DFT results

TaMoNiB2 (Imm2) | r2SCAN meta-GGA | bulk modulus: 302 GPa
monolayer Mo0.25W0.75Te2 stacked on monolayer PtS2 | r2SCAN+rVV10 with HSE06 band edges | band offset CBM(Mo0.25W0.75Te2) − CBM(PtS2): 0.556 eV
Co3Pd2Ni3 (R3m) | r2SCAN+rVV10 | DOS near EF (about ±0.2 eV): 0.945 states/eV per atom | spin polarization near EF: -68.20 % | maximum local spin moment: 2.026 μB
W4Ru2CoCu (Amm2), ε_[001] = +2%, uniaxial | r2SCAN meta-GGA (remark: doubtful) | strain energy: 5.318 meV atom⁻¹
Ba3PCl3 (Pm-3m) | r2SCAN+rVV10 | ρ_calc: 3.55 g/cm³ | energy relative to competing phases: 62 meV atom⁻¹ | cohesion energy: 4.40 eV atom⁻¹
BaMgPH (P63mc), -1% biaxial strain in the (0001) plane | r2SCAN meta-GGA | ε(0): 11.9
Ru4PtGa5 (P4/mmm) | DFT (PBEsol) | wavenumber of the lowest-lying optical phonon at the Brillouin zone centre (negative if imaginary): 50.09 cm⁻¹
diamond cubic Si (Fd-3m), In on Si's site next to S on Si's site | HSE06 hybrid DFT | binding energy (isolated defects minus complex) for EF at the VBM: 1.62 eV | binding energy (isolated defects minus complex) for EF at midgap: 1.72 eV | binding energy (isolated defects minus complex) for EF at the CBM: 1.11 eV | binding energy (isolated defects minus complex) for neutral pair from neutral constituents: 2.12 eV
Mg2Ag3Zn3 (Pmmm) | r2SCAN meta-GGA | CIE L*: 91 | color coordinate a*: -1 | CIE 1976 b* coordinate: 4 | metric chroma C*ab: 4
hexagonal perovskite Ba5Ta4O15, barium monovacancy (V_Ba), Wyckoff position 1a (0, 0, 0) | r2SCAN with HSE06 band edges | charge-state transition level (−2/−1) referenced to the VBM: 0.98 eV | charge-state transition level (−2/−1) under the CBM: 3.54 eV
Sc2(SeO3)3 (P6_3/m), sulfur at the oxygen position (S_O), Wyckoff site 12i, x = 0.17, y = 0.75, z = 0.58 | r2SCAN with HSE06 band edges (remark: further charges may be stable) | charge-state transition level (0/+2) referenced to the VBM: 1.58 eV | charge-state transition level (0/+2) under the CBM: 4.13 eV | charge-state transition level (−2/0) referenced to the VBM: 4.21 eV | charge-state transition level (−2/0) under the CBM: 1.50 eV
Mg6NiAg2 (P-62m) | r2SCAN meta-GGA | modulus of rigidity: 24.9 GPa | Young's modulus E: 65.5 GPa | Poisson's ratio: 0.31 | ρ_calc: 4.18 g/cm³ | K: 58.1 GPa | A^U: 0.58
ordered KTe0.5S1.5 (P2_1/c) | r2SCAN+rVV10 (remark: without LO-TO splitting) | highest Γ-point phonon frequency: 370 cm⁻¹ [experimental value: highest zone-centre phonon = 371 cm⁻¹ (far-infrared spectroscopy)]
TlPO3 (P2_1/c), hole-type charge carriers | HSE06 with spin–orbit coupling | thermoelectric power at 600 K and a carrier density of 1e+18 cm⁻³: 813 uV/K | thermoelectric power at 600 K and a carrier density of 1e+19 cm⁻³: 615 uV/K | thermoelectric power at 600 K and a carrier density of 1e+20 cm⁻³: 417 uV/K | thermoelectric power at 600 K and a carrier density of 1e+21 cm⁻³: 219 uV/K
Y6Bi5Se (C2/m) | r2SCAN+rVV10 | E_form: -1.29 eV atom⁻¹
PtAg3 (Pm-3m), at 2 GPa | DFT (PBEsol) | Fermi-surface average of vF: 8.136 10⁵ m/s